Calculated properties

1. RbNaGa2Si2 (space group P4mm, No. 99): PET-OMat-S (machine-learned potential) volume per atom 26.0 Å³/atom
2. Pd2B contact on GaAs(110): r²SCAN with HSE06 band edges (remark: this method failed its lab check) Schottky barrier Φn 0.67 eV, Schottky barrier Φp 0.56 eV
3. ZnB3O4(OH)3 (010) surface (space group P21/c, No. 14), terminated by B over OH: r²SCAN isotropic part of the surface stress tensor (positive for tension) 0.0 N/m
4. Rb2VF6 (space group Immm): r²SCAN+U V magnetic moment 0.78 Bohr magnetons
5. beta-potassium chromate: PBE+D3 highest Γ-point phonon frequency including LO-TO splitting 962 1/cm
6. β-silicon nitride: r²SCAN mean refractive index change per unit pressure -1.20 10⁻³ per GPa, highest photoelastic stress coefficient 3.07 per TPa, highest AO figure of merit for longitudinal acoustic waves 0.45 10⁻¹⁵ s³/kg, maximum Brillouin figure of merit n⁷p²/(ρv) 3.1 10⁻⁹ m² s/kg
7. Ba7Ca2 (space group P-62m): r²SCAN net magnetization 0.00 μB/atom
8. BaCaHgP2 (space group Cmc21): PET-OMat-S (machine-learned potential) G_VRH 27.80 GPa, isotropic Young's modulus in the Voigt–Reuss–Hill (VRH) scheme 69.17 GPa, Poisson's ratio (Voigt–Reuss–Hill average) 0.244, polycrystalline longitudinal elastic wave velocity vl 3.892 km s⁻¹, S-wave velocity of the polycrystalline material 2.264 km s⁻¹, θD from elastic constants 249.5 K
9. Sr2TbCu2GaO7 (space group Ima2, No. 46): r²SCAN (remark: 4f levels left out) energy above the ground-state hull 0.0 meV/atom, ρ_calc 6.34 g/cc, net magnetic moment excluding 4f moments 0.00 μB per formula unit
10. MgCu2SiS4 (space group I-42m, No. 121), under biaxial strain of +2.25% in the (001) plane, other dimensions fixed: PBEsol frequency of the lowest Γ-point optical mode (negative values denote imaginary frequencies) 84.08 1/cm, ε∞ (isotropic average) 6.947, static refractive index n(0) averaged over directions 2.636
11. H5AsCl2 (space group Imm2, No. 44): HSE06+D3(BJ) computed Eg 6.11 eV
12. non-crystalline SbSe4: r²SCAN+rVV10 (remark: a learned potential made the glass) volumetric mass density 4.779 g/cc, CN_avg 2.30, mean bond distance 2.531 Å, E_form -0.0289 eV atom⁻¹
13. SrBe2As2 (space group P-3m1, No. 164): r²SCAN ab-plane effective electron mass 0.29 m0, effective mass of electrons along the crystallographic c axis 5.7 m0
14. La2Si3O9 (space group C2/m, No. 12): r²SCAN bandgap pressure coefficient αP 26.7 meV/GPa, computed dE_g/d ln V -4.35 eV, computed volume deformation potential of the minimum direct band gap -4.35 eV, modulus of hydrostatic compression 163 GPa
15. Nd2Fe2O3Se2 (space group I4/mmm, No. 139), at a temperature of 300 K: r²SCAN upper cut-off frequency enclosing 50% of the integrated spectral thermal conductivity κ(ω) 85 1/cm, upper cut-off frequency enclosing 90% of the integrated spectral thermal conductivity κ(ω) 393 1/cm
16. Mg2Sc2Ni (space group I4/mmm), +2% biaxial strain in the (001) plane: MACE-MPA-0 (machine-learned potential) (remark: without LO-TO splitting) highest Γ-point phonon frequency 243 1/cm
17. La2AgAu4Ge3 (space group P-4m2, No. 115): r²SCAN avg. Im ε_inter for λ from 800 to 2500 nm 31
18. L10 AuCu (space group P4/mmm, No. 123): r²SCAN a-axis lattice constant 2.808 Å, unit cell dimension c 3.687 Å, ρ_calc 14.88 g/cc, mean nearest-neighbor separation 2.709 Å; vs lab value: a = 2.8, c = 3.67 Å (X-ray diffraction); AuCu (tetra-auricupride, P4/mmm): density = 15.03 g/cm³
19. HfZr4Fe5 (space group P4/mmm): r²SCAN 5d-projected local density of states at the Fermi level per eV per hafnium atom 0.26, 4d-projected local density of states at the Fermi level per eV per zirconium atom 0.29, 3d-projected local density of states at the Fermi level per eV per iron atom 0.39
20. TaNi3Zn2 (space group P4/mmm, No. 123): r²SCAN computed band gap in the presence of spin-orbit coupling 0.00 eV
21. NaPbAlF6 (space group P-31c): r²SCAN ab-plane effective electron mass 0.91 m0, effective mass of electrons along the crystallographic c axis 0.70 m0
22. CoPd2Pt9 (space group P4/mmm, No. 123): r²SCAN largest sphere-integrated spin magnetic moment 2.34 Bohr magnetons
23. BaScSe2F (space group P4/mmm): HSE06 + spin-orbit coupling intrinsic thermopower at 900 K -144 μV K⁻¹
24. AgGaSnS4 (space group I-4), at 600 K: r²SCAN+rVV10 wavenumber below which modes carry 50% of the heat in a polycrystal with 100 nm grains 35 1/cm, wavenumber below which modes carry 90% of the heat in a polycrystal with 100 nm grains 84 1/cm